Calculations on CaPb4S5 (space group Immm) with HSE06 yield a computed Eg^dir of 1.37 eV, a computed Eg (with SOC) of 0.80 eV and a computed direct gap Eg,dir with spin-orbit coupling included of 0.80 eV.

Calculations on Rh2MnPb (space group Fm-3m) with r2SCAN yield an unscreened Drude plasma frequency ħω_p of 4.68 eV, an energy of the lowest plasmon mode of 13.54 eV, a solar absorptance of an opaque sample of 48 %, a visible transmittance T_vis at a film thickness of 10 nm of 30 % and a mean imaginary dielectric constant ε₂ due to interband transitions at wavelengths of 800 to 2500 nm of 21.

With r2SCAN, we obtain for Hf1 N2 Sc1 (space group P4/mmm, no. 123) a shear modulus μ of 191 GPa, a Young's modulus of 457 GPa, a Poisson's ratio ν of 0.20, a density ρ of 9.14 g cm⁻³, a bulk modulus (K) of 252 GPa and a universal elastic anisotropy index of 0.04.

Calculations on Tl2ReOCl5 (space group I4mm) with r2SCAN+rVV10 yield a minimum rhenium–oxygen bond distance d_min of 1.68 Å, a minimum rhenium–chlorine bond distance d_min of 2.38 Å and a minimum thallium–chlorine bond distance d_min of 3.33 Å.

With r2SCAN, we obtain for Ba2InGa3Sn4 (space group P-4m2) a real part of the dielectric constant at a wavelength of 633 nm of 3.7 and a dielectric loss factor ε″ at 633 nm wavelength of 26.

With r2SCAN, we obtain for Ga4 La2 Ni3 Ru1 (space group P-4m2, no. 115) a density of states at the Fermi level of 0.54 per eV per atom.

Calculations on MnRhSb6 (space group C2/m) with r2SCAN+rVV10 yield a 11 component of the elastic stiffness tensor in Voigt notation of 129 GPa, a 12 component of the elastic stiffness tensor in Voigt notation of 32.8 GPa, a 13 component of the elastic stiffness tensor in Voigt notation of 44.3 GPa, a 22 component of the elastic stiffness tensor in Voigt notation of 147 GPa, a 23 component of the elastic stiffness tensor in Voigt notation of 28.6 GPa and a 33 component of the elastic stiffness tensor in Voigt notation of 119 GPa.

With r2SCAN, we obtain for Li2 Pu1 Se3 (space group C2/m, no. 12) a ΔE to next VB (same spin) of 0.06 eV.

With HSE06, we obtain for Ca2 Ga2 O5 (space group Pbca, no. 61) a computed Eg^dir of 4.94 eV and a computed Eg (with SOC) of 4.94 eV.

Calculations on Nb2 O15 Pb2 Se4 (space group C2/c, no. 15) with PBE yield a formation enthalpy of -1.47 eV per atom.

Calculations on Al1 Cu1 V2 (space group I4/mmm, no. 139) with BLYP yield a DOS near EF (about ±0.2 eV) of 0.845 states/eV per atom and an average vF of 3.205 10⁵ m/s.

With r2SCAN, we obtain for Mo2 O8 Sm1 Tl1 (space group P4/nnc, no. 126) a shear modulus μ of 31.4 GPa, a Young's modulus of 79.2 GPa, a Poisson's ratio ν of 0.26, a density ρ of 6.03 g cm⁻³, a bulk modulus (K) of 54.0 GPa and a universal elastic anisotropy index of 0.36.

Calculations on Ca1 F5 Mo1 (space group C2/c, no. 15) with r2SCAN+U shifted to the HSE06 gap yield a direct absorption onset at α = 1 μm⁻¹ of 4.88 eV, a computed E_onset − Eg of 1.16 eV, a direct absorption onset at α = 10 μm⁻¹ of 7.94 eV, a direct optical absorption coefficient α at λ = 589 nm of 0.00 per μm and an ideal solar cell efficiency for a 0.5 μm thick absorber with direct absorption only of 0.0 %.

With PBEsol, we obtain for a neutral Ti monovacancy (V_Ti) (next to 7 Co, 1 Ta and 6 Ti) in Co5 Ta1 Ti6 (space group Immm, no. 71) (supercell of 24 atoms) a DOS near EF (about ±0.4 eV) of 1.037 states/eV per atom, a spin polarisation in the vicinity of the Fermi level of 2.96 % and a maximum local spin moment of 0.363 Bohr magnetons.

With r2SCAN+U, we obtain for B2 Ni1 O6 Si1 (space group R-3, no. 148) a bulk/shear modulus ratio of 1.64, a longitudinal wave speed cL of 9.44 km s⁻¹, a speed of sound (transverse waves) of 5.48 km s⁻¹, a mean sound velocity vm of 6.08 km s⁻¹, a Debye temperature TD of 902 K and a κph,min of 2.8 W/m·K.

Calculations on O7 P2 Sn1 Zn1 (space group P-1, no. 2) with r2SCAN yield a bulk/shear modulus ratio of 1.61, a longitudinal wave speed cL of 3.83 km s⁻¹, a speed of sound (transverse waves) of 2.23 km s⁻¹, a mean sound velocity vm of 2.47 km s⁻¹, a Debye temperature TD of 306 K and a κph,min of 0.79 W/m·K.

With HSE06, we obtain for B2 Mg1 O4 (space group Pbcn, no. 60) a computed Eg^dir of 7.34 eV and a computed Eg (with SOC) of 7.04 eV.

Calculations on O12 Ti2 W3 (space group Pbcn, no. 60) with WC yield a total magnetic moment per atom of 0.09 μ_B/atom.

Calculations on KVO3 (space group Pbcm) with r2SCANh yield a computed Eg^dir of 4.42 eV. Experiment gives KVO3 (Pbcm) a band gap of 3.1 eV (powder, 295 K, diffuse reflectance).

Calculations on Cr1 Ni1 Te3 (space group R-3, no. 148) with r2SCAN yield a DOS at EF with SOC of 0.35 per eV per atom.

Calculations on Ca1 Ni12 (space group I4/mmm, no. 139) with r2SCAN yield a ρλ product along the least favorable axis of 11.4 ×10⁻¹⁶ Ω m² and a spin polarization of the current of 64 %.

Calculations on Ag1 Ni1 Pt2 (space group R3m, no. 160) with r2SCAN yield a Fermi-level DOS projected onto Ni 3d orbitals (per eV per Ni atom) of 0.92, a Fermi-level DOS projected onto Pt 5d orbitals (per eV per Pt atom) of 0.65 and a Fermi-level DOS projected onto Ag 4d orbitals (per eV per Ag atom) of 0.066.

With r2SCAN+rVV10, we obtain for Br6 In1 Sc1 Tl2 (space group R-3, no. 148) a number of 6s electrons per thallium atom in filled states of 2.0, a normalized first moment of the occupied Tl 6s projected density of states about the VBM of -4.19 eV, a number of 6p electrons per thallium atom in filled states of 0.7, a number of 3d electrons per scandium atom in filled states of 1.6, a number of 5s electrons per indium atom in filled states of 1.9 and a normalized first moment of the occupied In 5s projected density of states about the VBM of -2.24 eV.

Calculations on F5 Mg1 Mn1 (space group P2_1/c, no. 14) with r2SCAN+SOC yield a MCA constant of 0.94 MJ/m³ and a magnetocrystalline anisotropy energy of 0.50 meV per magnetic atom.

With HSE06+SOC, we obtain for positive charge carriers (holes) in C6H8BKN4 (space group Cmc2_1, no. 36) (remark: The holes are so heavy that they may hop rather than move in bands, which the calculation assumes) an absolute Seebeck coefficient S(T = 600 K) at doping level N = 1e+18 cm⁻³ of 840 uV/K, an absolute Seebeck coefficient S(T = 600 K) at doping level N = 1e+19 cm⁻³ of 641 uV/K, an absolute Seebeck coefficient S(T = 600 K) at doping level N = 1e+20 cm⁻³ of 443 uV/K and an absolute Seebeck coefficient S(T = 600 K) at doping level N = 1e+21 cm⁻³ of 246 uV/K.

Calculations on RbMgCl3 (space group Pm-3m) with PBEsol yield a computed max. energy gap near EF of 4.253 eV and a computed E_gap (HOMO-LUMO) of 4.253 eV.

Calculations on Cu1 In1 Mg2 S4 (space group I-42m, no. 121) (at T = 600 K) with r2SCAN yield a lattice thermal conductivity (κl) along [100] of 3.9 W/m·K, a lattice thermal conductivity along [010] of 3.9 W/m·K and a lattice part of the thermal conductivity along c of 2.9 W/m·K.

Calculations on Co1 Pd1 V6 (space group Pm-3, no. 200) with HSE06 yield an atomic volume of 12.8 Å³/atom.

Calculations on cubic ZrN(100)/trigonal SnS2(0001) with r2SCAN+rVV10 with HSE06 band edges (remark: this method failed a lab check: a barrier's change between two metals on one substrate) yield an n-type SBH of 0.28 eV and a p-type SBH of 2.00 eV.

With r2SCAN, we obtain for bct Sn (space group I4/mmm) a reflectance at 450 nm of 86 %, a reflectance at 550 nm of 84 %, a reflectance at 633 nm of 88 % and a reflectance at 650 nm of 88 %.

Calculations on columbite-type MgNb2O6(100)/monoclinic Ta2O5(100) with r2SCAN+rVV10 with HSE06 band edges yield a valence-band offset (MgNb2O6 minus Ta2O5) of 0.56 eV and a conduction-band offset (MgNb2O6 minus Ta2O5) of 1.05 eV.

With r2SCAN, we obtain for F6 Fr2 Np1 (space group P-3m1, no. 164) a computed Eg^dir of 1.98 eV.